Computed values

compound	space group	system	observed	theory	remark	result
RuAsTe	P2₁/c	-	density 8.58 g/cm³ (arsenopyrite type, 298 K, X-ray density)	r2SCAN	-	shear modulus μ 92.6 GPa; E 225 GPa; Poisson ratio (ν) 0.21; ρ 8.43 g/cm3; K 130 GPa; universal anisotropy index A^U 0.35
Ga₂Ir₃Mg₃B	P6̄2m	-	-	r2SCAN	-	DOS at EF 0.35 per eV per atom
BaYP₂O₈	C2/m	-	-	r2SCAN	-	principal EFG component Vzz at the P site 1.37 ×10²¹ V/m²; EFG asymmetry (P) 0.15
AuCu3-type Ga₃Sc	-	(211) slab	-	r2SCAN	-	E_vac − EF 4.00 eV
SnSi₄Ge₂C	Pm	+2% (001) biaxial strain, out-of-plane dimension fixed	-	r2SCAN	without LO-TO splitting	ω_max(Γ) 726 cm^-1
Ni(111) coating on Na₂O(111)	-	-	-	r2SCAN+rVV10	this method failed a lab check: a work of adhesion's change between two substrates	work of separation 0.620 J m-2; work of adhesion (lesser of the work of separation and twice the metal surface energy) 0.625 J m-2; Young's contact angle 138 deg
Y₃VO₈H₃	P2₁/m	-	-	r2SCAN+U	-	E_above_hull 0.0 meV atom⁻¹; ρ 4.59 g/cm3
NpO₅I	Pna2₁	-	-	r2SCAN	-	calculated minimum direct band gap 1.84 eV; calculated fundamental gap including spin–orbit effects 1.65 eV
4H-SiC	-	As incorporated on the Si sublattice next to Ge incorporated on the Si sublattice	-	r2SCAN	-	pair binding energy (As_Si• + Ge_Si× → (As_Si–Ge_Si)•, positive = bound) 0.00 eV
PtTaSe₂Te₂	P3̄m1	neutral Se-on-Pt antisite defect, 24 atoms per supercell, pure elements as reference	-	HSE06	doubtful: it includes the strain energy of another functional's geometry	formation enthalpy 2.52 eV
Sb₂InSn	P4/mmm	ε_biax = -2% in the (001) plane	-	PET-OMAD-S (machine-learned potential)	-	strain energy 10.31 meV atom⁻¹; average in-plane stress (tensile positive) -3.118 GPa
HfMnSr₂O₆	I4/m	300 K	-	r2SCAN+U	-	κ_lat (a axis) 4.1 W/m·K; κph ∥ b 4.1 W/m·K; κ_lat (c axis) 4.4 W/m·K
VLaN₃	P1	-	-	r2SCAN	-	electron polaron coupling constant α 1.52; stabilisation energy of the electron polaron 87 meV; conduction-band polaron mass 2.8 m_e; dimensionless Fröhlich hole–phonon coupling constant 1.03; hole polaron binding energy 58 meV; hole-polaron mass m_pol 1.2 m_e
GeBi₂S₂Te₂	R3m	nanosheet, 1 monolayer	-	r2SCAN+rVV10	doubtful	CBM depth below vacuum 3.93 eV
Ca3Ga2N4	C2/c	electrons	-	HSE06 + SOC	-	thermopower at 900 K for a doping level of 1e+18 cm⁻³ -478 μV K⁻¹; thermopower at 900 K for a doping level of 1e+19 cm⁻³ -285 μV K⁻¹; thermopower at 900 K for a doping level of 1e+20 cm⁻³ -124 μV K⁻¹
Bi₃Ca₂Ba	P6̄2m	-	-	r2SCAN	-	α²F-weighted log-average phonon energy from r2SCAN 8.8 meV; electron–phonon coupling constant times mean square phonon energy in r2SCAN 30 meV²
Nb3N2	R-3c	-	-	PET-MAD-S 1.6 (machine-learned potential)	-	lowest optical phonon frequency at Γ (imaginary shown as negative) 153.3 cm^-1
Pd2Pt4Au	C2/m	-	-	r2SCAN	-	volume-normalised absorption cross-section of a small spherical particle in water over 400–700 nm 13 μm²/μm³; volume-normalised absorption cross-section of a small spherical particle in water over 700–1350 nm 2.1 μm²/μm³
AlPS4	I222	-	-	r2SCAN0	-	calculated VBM–CBM gap 4.54 eV
Ti5VC5	C2/m	-	-	r2SCAN	metallic, and in good metals electrons carry most of the heat	electronic contribution to the thermal conductivity at 300 K (Wiedemann–Franz law) 22 W/m·K; B/G ratio 1.45; P-wave velocity VP 9.60 km s⁻¹; speed of sound (transverse waves) 5.75 km s⁻¹; average speed of sound 6.36 km s⁻¹; ΘD 859 K; κ_min 2.4 W/m·K
InAu₁₂Mg₃	P4/mmm	-	-	r2SCAN	-	Au 5d electron count per atom (filled states) 9.8; centroid of the occupied Au 5d PDOS (EF = 0) -4.82 eV; In 5s electron count per atom (filled states) 1.4; centroid of the occupied In 5s PDOS (EF = 0) -6.11 eV; In 5p electron count per atom (filled states) 2.5; centroid of the occupied In 5p PDOS (EF = 0) -4.20 eV
SnCrMgLaO₆	Pc	-	-	r2SCAN+U	-	Curie temp. 7.0 K; mean-field critical temperature 11 K; θCW 11 K; total magnon bandwidth W_mag 3.7 meV; spin stiffness D 5.0 meV Å²; exchange stiffness A 0.05 pJ/m
Mg₃Ir₂Sc₃	P6̄2m	-	-	PBEsol	-	DOS within ~0.2 eV of EF 0.694 states/eV per atom; Voigt–Reuss–Hill shear modulus 33.28 GPa; E_Hill 89.05 GPa; elastic constant C11 133.8 GPa; elastic constant C12 77.35 GPa; elastic constant C13 68.47 GPa
C14H13CoNO7	P-1	-	-	r2SCAN+rVV10	-	cobalt site moment 2.59 Bohr magnetons
SnHf₂Se₆	P3̄1m	nanosheet, 3 ML	-	LDA	doubtful: the gap is so narrow that the bands may be crossed or inverted	calculated direct gap Eg,dir 0.368 eV
AlTi₂Sb₃	P4̄m2	121Sb nuclear gamma resonance (NGR) spectrum	-	r2SCAN	-	mean isomer shift δ with respect to InSb 0.52 mm/s
HfYSr₂As₄	P2/m	-	-	r2SCAN+rVV10	-	⟨q_Bader⟩(Sr) 1.40 e; ⟨q_Bader⟩(Y) 1.79 e; ⟨q_Bader⟩(Hf) 1.88 e; ⟨q_Bader⟩(As) -1.62 e
chalcopyrite MgSiN₂	-	pressure: 10 GPa	MgSiN2 (Pna21) at ambient pressure: thermal conductivity 21.9 W/(m K) (ceramic), thermal conductivity 23 W/(m K) (polycrystal, 300 K)	PET-MAD-S 1.6+D3(BJ) (machine-learned potential)	-	lowest optical phonon frequency at Γ (imaginary shown as negative) 308.4 cm^-1; lattice thermal conductivity at 300 K, averaged over x, y and z 69.80 W/m·K; phonon thermal conductivity perpendicular to the c-axis at 300 K 72.78 W/m·K; lattice thermal conductivity in the c direction at 300 K 63.85 W/m·K; lattice thermal conductivity (κxx + κyy + κzz)/3 at 300 K with one isotope per element 74.48 W/m·K
Ga₂Te₃	Cc	Sn incorporated on the Ga sublattice, at (0.03, 0.25, 0.5), Wyckoff 4a	-	r2SCAN+rVV10 with HSE06 band edges	-	zero-phonon line for hole capture in charge state 0 0.76 eV; relaxation energy for hole capture in charge state 0 0.26 eV; ⟨ħω⟩ (h⁺ capture, initial q = 0) 14 meV; lower-bound estimate of the Huang–Rhys parameter S for hole trapping in charge state 0 18.9; classical activation barrier to radiationless hole capture at a centre of charge 0 0.24 eV; emission maximum assuming radiative hole capture by a center of charge 0 0.50 eV
K2Sc2USe6	C2/m	-	-	r2SCAN+rVV10 shifted to the HSE06 gap	-	RI (λ = 589 nm, ⊥ ab plane) 2.21; RI at 589 nm (vibration direction 16° from b) 2.51; refractive index at 589 nm in a direction 16° from the a axis 2.53
Sc(TeO3)F	Pnna	-	-	r2SCAN	-	high-frequency dielectric constant ε∞ 3.66; ionic part of the relative permittivity 8.57; RI 1.91; birefringence magnitude 0.060; reflectance R (hν < Eg) 0.098; electronic polarizability αe 9.96 Å³ per formula unit
Y6SnP2Te3	C2/m	-	-	r2SCAN+rVV10	-	wavelength at the reflectance minimum 500 nm; R_min at the reflectivity dip 29 %